DFT results

## C5H4CuN3O (Pnma, No. 62)
r2SCAN+rVV10 results
bulk modulus K: 21 GPa

## YP(100) grown on Ta3N5(001)
r2SCAN+rVV10 results
minimum interfacial distance: 2.44 Å
interface dipole potential: 0.16 eV

## AgCu2Zn4 (I4/mmm, No. 139), keeping the MgCu2Zn4 lattice
DFT-r2SCAN results
avg. NN distance rNN: 2.544 Å
mean bond length between the Ag site and its 20 nearest neighbours: 3.121 Å

## NdTe3 (Cmcm, No. 63)
rev-vdW-DF2 results
remark: 4f moments left out
magnetization M: 0.00 μB/atom

## zinc-blende BeSe (F-43m, No. 216), temperature: 300
Boltzmann equation in PET-MAD, on a structure that the potential relaxed and DFT didn't results
off-diagonal fraction κOD/κL at 300 K (phonon Boltzmann transport, MLFF): 0.49 %
fraction of the scattering of heat-carrying phonons arising from four-phonon (4ph) processes at 300 K in a Boltzmann transport calculation with a machine learning interatomic potential (MLIP): 8.5 %
Λ50 at 300 K (phonon BTE, MLIP): 133.6 nm
a-axis lattice thermal conductivity at 300 K (BTE, machine-learned potential): 103.43 W/m-K
lattice thermal conductivity along the b axis at 300 K from the Boltzmann transport equation with a machine-learning potential: 103.43 W/m-K
MLIP-based BTE lattice thermal conductivity along c at 300 K: 103.43 W/m-K

## LaCoZn2Ga (P4/mmm, No. 123)
DFT-r2SCAN results
optical reflectivity R at 450 nm: 45 %
optical reflectivity R at 550 nm: 51 %
optical reflectivity R at 633 nm: 51 %
optical reflectivity R at 650 nm: 50 %

## HfSnTe3 (Pnma, No. 62)
DFT-r2SCAN results
r2SCAN gap without SOC: 0.50 eV

## Rb2VTe2S (P-1)
r2SCAN+rVV10 results
effective mass of electrons: 2.90 mₑ

## Rb2PdF6 (Fm-3m), F vacancy
DFT-HSE06 results
(0/+1) thermodynamic transition level above the valence band edge: 1.19 eV
(0/+1) thermodynamic transition level below the conduction band edge: 3.42 eV
(-1/0) thermodynamic transition level above the valence band edge: 4.47 eV
(-1/0) thermodynamic transition level below the conduction band edge: 0.13 eV

## La2Pd9Ag (P4/mmm, No. 123)
DFT-r2SCAN results
11 component of the elastic stiffness tensor in Voigt notation: 158 GPa
12 component of the elastic stiffness tensor in Voigt notation: 108 GPa
13 component of the elastic stiffness tensor in Voigt notation: 111 GPa
33 component of the elastic stiffness tensor in Voigt notation: 163 GPa
44 component of the elastic stiffness tensor in Voigt notation: 50.4 GPa
66 component of the elastic stiffness tensor in Voigt notation: 43.0 GPa

## orthorhombic BiF3, (010) surface, outermost layer F, subsurface BiF, from the bulk band edges
DFT-HSE06 results
E_vac − E_CBM: 3.13 eV

## Ho2Te4O11 (C2/c, No. 15)
DFT-r2SCAN results
n(Ho 5d) per atom summed over filled states: 1.2
centroid of the occupied Ho 5d PDOS (E_VBM = 0): -3.39 eV
n(Te 5s) per atom summed over filled states: 1.3
centroid of the occupied Te 5s PDOS (E_VBM = 0): -8.09 eV
n(Te 5p) per atom summed over filled states: 1.9
centroid of the occupied Te 5p PDOS (E_VBM = 0): -4.31 eV

## SmAlO3 (Pnma, No. 62)
BEEF-vdW results
atomic volume: 10.8 Å3/atom
experimental value: volume 10.46 Å³/atom (diffraction)

## Y2Ag3BiSe6 (C2/m, No. 12)
DFT-HSE06 results
theoretical Eg: 1.58 eV

## NaCo2(SO3)2(OH)·H2O (P-1, No. 2)
r2SCAN+U+rVV10 results
remark: One compound that might be among its lowest competing phases, Co9S8 (structure by analogy, space group C222, with 34 atoms in its primitive cell), went uncalculated, so the energy above the hull may be too low
energy above the convex hull: 78 meV/atom

## Y24Zr7Hf3.7Ta2.2O63 glass
DFT-r2SCAN results
remark: a learned potential made the glass
static relative permittivity: 20.186

## Zr5CuBi3 (P63/mcm, No. 193)
DFT-r2SCAN results
distance between the nearest zirconium and copper atoms: 2.70 Å
distance between nearest zirconium atoms: 2.95 Å
distance between the nearest zirconium and bismuth atoms: 2.99 Å

## BiInO3 (R3c, No. 161)
DFT-r2SCAN results
hole effective mass mh* in the (001) plane: 2.8 mₑ
m*h,∥c: 3.0 mₑ

## MgTiIrAl (F-43m)
DFT-r2SCAN results
unit-cell edge length a: 6.214 Å
volumetric mass density: 8.066 g/cm^3
avg. NN distance rNN: 2.691 Å
shortest bond length from Al to its first coordination sphere: 2.691 Å
maximum distance from Al to its first-shell neighbors: 2.691 Å

## Co(BF4)F (C2/c)
r2SCAN+U results
n(Co 3d) per atom summed over filled states: 7.1
centroid of the occupied Co 3d PDOS (E_VBM = 0): -2.34 eV
n(B 2p) per atom summed over filled states: 0.8
centroid of the occupied B 2p PDOS (E_VBM = 0): -7.44 eV
n(F 2p) per atom summed over filled states: 5.6
centroid of the occupied F 2p PDOS (E_VBM = 0): -4.79 eV

## Ba2Ca(BO3)2 (C2/m, No. 12), CB electrons
HSE06 with spin–orbit coupling results
thermoelectric power at 900 K and a carrier density of 1e+18 cm⁻³: -611 uV/K
thermoelectric power at 900 K and a carrier density of 1e+19 cm⁻³: -414 uV/K
thermoelectric power at 900 K and a carrier density of 1e+20 cm⁻³: -223 uV/K
thermoelectric power at 900 K and a carrier density of 1e+21 cm⁻³: -78 uV/K

## ThGeS (I4/mmm)
DFT-r2SCAN results
formation energy per atom: -1.59 eV per atom

## Zn2Cd4SeTe5 (P3m1, No. 156), +3% equibiaxial strain in (0001), other strain components zero
DFT-r2SCAN results
theoretical minimum direct band gap: 0.873 eV

## K2MgPa2Se6 (C2/m, No. 12)
r2SCAN+rVV10 results
Bader volume averaged over K sites: 22.3 Å^3
Bader volume averaged over Mg sites: 6.5 Å^3
Bader volume averaged over Pa sites: 21.3 Å^3
Bader volume averaged over Se sites: 39.8 Å^3